DFT results

1. La8CoIr2 [C2/m, monoclinic]: r2SCAN stiffness coefficient c44 11.5 GPa, stiffness coefficient c55 17.6 GPa, stiffness coefficient c66 18.2 GPa, stiffness coefficient c15 -1.4 GPa, stiffness coefficient c25 4.1 GPa, stiffness coefficient c35 -2.0 GPa
2. SrLaPt2As2 [P-3m1, trigonal]: PBEsol basal-plane ρλ 18.79 10⁻¹⁶ Ω m², c-axis resistivity–mean free path product 855.6 10⁻¹⁶ Ω m², Poisson's ratio νH in the Hill approximation 0.311, polycrystalline P-wave velocity 3.947 km s⁻¹, transverse elastic wave velocity in the polycrystal 2.066 km s⁻¹, θD from the mean sound velocity 243.8 K
3. ThOTe (thorium oxytelluride) [P4/nmm, tetragonal]: r²SCAN+rVV10 theoretical minimum direct band gap 0.59 eV, theoretical E_gap with SO coupling 0.27 eV; vs lab value: optical gap = 1.45 eV (at an unstated temperature, by optical absorption, on a single crystal)
4. C11H10N4 [P-1, triclinic]: r²SCAN+rVV10 cell volume per atom 8.9 Å^3/atom
5. ZrRhGe2 [Pbam, orthorhombic]: r2SCAN Ge 4p orbital occupancy per atom 2.8, DOS-weighted average of E − EF over occupied Ge 4p states -3.81 eV
6. La3Co [P63/mcm, hexagonal]: r2SCAN formation enthalpy 0.02 eV/atom
7. La2CuGaSe5 [Cmc21, orthorhombic], Si_Ga, at the chemical potential limit most favorable to the defect: r²SCAN+rVV10 with HSE06 band edges formation energy (charge +1, Fermi level at VBM) 0.23 eV, formation energy (charge 0, Fermi level at VBM) 1.62 eV, formation energy (charge -1, Fermi level at VBM) 3.41 eV
8. CaSc2In3 [P4/mmm, tetragonal]: r2SCAN cell volume per atom 24.1 Å^3/atom